{"compound": "brownmillerite-type Sr2In2O5", "method": "r2SCAN", "constant-volume heat capacity (Cv, 50 K) [J/(mol K)]": 43.2, "constant-volume heat capacity (Cv, 100 K) [J/(mol K)]": 100.8, "constant-volume heat capacity (Cv, 200 K) [J/(mol K)]": 162.0, "constant-volume heat capacity (Cv, 298 K) [J/(mol K)]": 189.0, "constant-volume heat capacity (Cv, 600 K) [J/(mol K)]": 214.2, "constant-volume heat capacity (Cv, 1000 K) [J/(mol K)]": 220.5}
{"compound": "La2N2Se", "space_group": "No. 15", "method": "r2SCAN", "vibrational entropy S_vib at T = 50 K [J/(mol K)]": 15.0, "vibrational entropy S_vib at T = 100 K [J/(mol K)]": 49.5, "vibrational entropy S_vib at T = 200 K [J/(mol K)]": 106.0, "vibrational entropy S_vib at T = 298 K [J/(mol K)]": 146.0, "vibrational entropy S_vib at T = 600 K [J/(mol K)]": 225.5, "vibrational entropy S_vib at T = 1000 K [J/(mol K)]": 287.0}
{"compound": "orthorhombic SrMoO3", "system": "+1.6% equibiaxial strain in (001), other strain components zero", "method": "PBEsol+DMFT", "electronic specific heat coefficient Cel/T [mJ/(mol K²)]": 7.650, "measured": "SrMoO3 (Imma): Sommerfeld coefficient 7.9 mJ/(mol K²) (roughly, from the heat capacity, on single crystals)"}
{"compound": "Sc3TaN4", "space_group": "P63/mmc", "method": "a learned potential, harmonic, at constant volume, without any electrons' part, on a structure that the potential relaxed and DFT didn't", "harmonic heat capacity at 298 K by a learned potential [J/(mol K)]": 143.2}
{"compound": "BaCaPt2Sn2", "space_group": "No. 164", "method": "r2SCAN", "E_hull [meV per atom]": 70, "cohesive energy Ec [eV/atom]": 4.58, "electronic density of states at the Fermi level N(EF) [per eV per atom]": 0.70, "bare linear specific-heat coefficient γb [mJ/(mol K²)]": 9.84, "D_calc [g/cc]": 8.63, "formation enthalpy with spin-orbit coupling [eV/atom]": -0.888}
{"compound": "YCuSnSe3", "space_group": "No. 11", "method": "r2SCAN", "constant-volume heat capacity (Cv, 50 K) [J/(mol K)]": 66.0, "constant-volume heat capacity (Cv, 100 K) [J/(mol K)]": 114.6, "constant-volume heat capacity (Cv, 200 K) [J/(mol K)]": 139.2, "constant-volume heat capacity (Cv, 298 K) [J/(mol K)]": 144.6, "constant-volume heat capacity (Cv, 600 K) [J/(mol K)]": 148.2, "constant-volume heat capacity (Cv, 1000 K) [J/(mol K)]": 149.4}
{"compound": "AgCo2Se4", "space_group": "No. 227", "method": "r2SCAN", "E_hull [meV per atom]": 5, "cohesive energy Ec [eV/atom]": 3.49, "electronic density of states at the Fermi level N(EF) [per eV per atom]": 0.47, "bare linear specific-heat coefficient γb [mJ/(mol K²)]": 7.70, "D_calc [g/cc]": 6.72}
{"compound": "CaAu3AlSn", "space_group": "No. 15", "method": "r2SCAN", "E_hull [meV per atom]": 112, "cohesive energy Ec [eV/atom]": 3.68, "electronic density of states at the Fermi level N(EF) [per eV per atom]": 0.29, "bare linear specific-heat coefficient γb [mJ/(mol K²)]": 4.14, "D_calc [g/cc]": 9.89, "formation enthalpy with spin-orbit coupling [eV/atom]": -0.485}
{"compound": "Ni3SnTe5", "space_group": "P2/m", "method": "r2SCAN", "E_hull [meV per atom]": 55, "cohesive energy Ec [eV/atom]": 3.36, "electronic density of states at the Fermi level N(EF) [per eV per atom]": 0.55, "bare linear specific-heat coefficient γb [mJ/(mol K²)]": 11.61, "D_calc [g/cc]": 7.66, "formation enthalpy with spin-orbit coupling [eV/atom]": -0.183}
{"compound": "EuMgAg5", "space_group": "I-4m2", "method": "r2SCAN", "E_hull [meV per atom]": 0.0, "cohesive energy Ec [eV/atom]": 2.82, "electronic density of states at the Fermi level N(EF) [per eV per atom]": 0.47, "bare linear specific-heat coefficient γb [mJ/(mol K²)]": 7.77, "D_calc [g/cc]": 8.39}
{"compound": "MgMnRh4Ga2", "space_group": "No. 123", "method": "r2SCAN", "E_hull [meV per atom]": 0.0, "cohesive energy Ec [eV/atom]": 4.76, "electronic density of states at the Fermi level N(EF) [per eV per atom]": 0.41, "bare linear specific-heat coefficient γb [mJ/(mol K²)]": 7.76, "D_calc [g/cc]": 9.52}
{"compound": "Hf", "space_group": "No. 194", "method": "PBEsol + SOC", "SC gap [meV]": 0.85, "superconducting gap spread [%]": 26, "superconducting London penetration depth [nm]": 61, "SC coherence length (ξ) [nm]": 48, "phonon-enhanced Sommerfeld coefficient [mJ/(K² mol of formula units)]": 5.3, "N_↑(EF) + N_↓(EF) [per eV per atom]": 1.19, "measured": "Hf (hex, P63/mmc): Sommerfeld coefficient 2.16 mJ/(mol K²)"}
{"compound": "Cu2Cd Laves phase", "space_group": "P63/mmc", "method": "r2SCAN", "E_hull [meV per atom]": 10, "cohesive energy Ec [eV/atom]": 2.95, "electronic density of states at the Fermi level N(EF) [per eV per atom]": 0.33, "bare linear specific-heat coefficient γb [mJ/(mol K²)]": 2.37, "D_calc [g/cc]": 9.28}
{"compound": "Chevrel phase CaMo6S8", "method": "r2SCAN", "E_hull [meV per atom]": 0.0, "cohesive energy Ec [eV/atom]": 5.00, "electronic density of states at the Fermi level N(EF) [per eV per atom]": 0.68, "bare linear specific-heat coefficient γb [mJ/(mol K²)]": 24.2, "D_calc [g/cc]": 5.16}
{"compound": "MgHf3Zn4", "space_group": "No. 47", "method": "r2SCAN", "E_hull [meV per atom]": 39, "cohesive energy Ec [eV/atom]": 3.53, "electronic density of states at the Fermi level N(EF) [per eV per atom]": 0.51, "bare linear specific-heat coefficient γb [mJ/(mol K²)]": 9.68, "D_calc [g/cc]": 9.73, "formation enthalpy with spin-orbit coupling [eV/atom]": -0.192}
{"compound": "RhPt3", "space_group": "No. 59", "method": "PBEsol+DMFT", "electronic specific heat coefficient Cel/T [mJ/(mol K²)]": 22.788}